Calculations on Al₃BP₃As [Pmm2] (-1.5% biaxial strain in the (001) plane) with mBEEF yield a volume of 18.1 Å^3/atom.
With r²SCAN+rVV10, we obtain for Na₄Ra₃Sb₄ [Immm] a volume of 34.2 Å^3/atom.
With rev-vdW-DF2, we obtain for lithium zinc phosphide [F4̄3m] a volume of 15.6 Å^3/atom. Measurements on it find a volume of 16.08 Å³/atom (diffraction).
Calculations on Mg2PbHg4Te7 [R3m] with HSE06 yield a volume of 36.4 Å^3/atom.
Calculations on ZrRuFePb [F4̄3m] with r²SCAN yield a volume of 16.5 Å^3/atom.
With HSE06, we obtain for NbTiSi [I4/mmm] a volume of 15.6 Å^3/atom.
With r²SCAN+rVV10, we obtain for Tl₂LaYS₄ [P2/m] a volume of 27.3 Å^3/atom.
With rVV10, we obtain for C₂H₈FN₄O₄P [Cc] (-0.8% uniaxial strain along [001]) a volume of 9.3 Å^3/atom. Measurements on unstrained C2H8FN4O4P (Cc) find a volume of 9.40 Å³/atom (120 K, diffraction).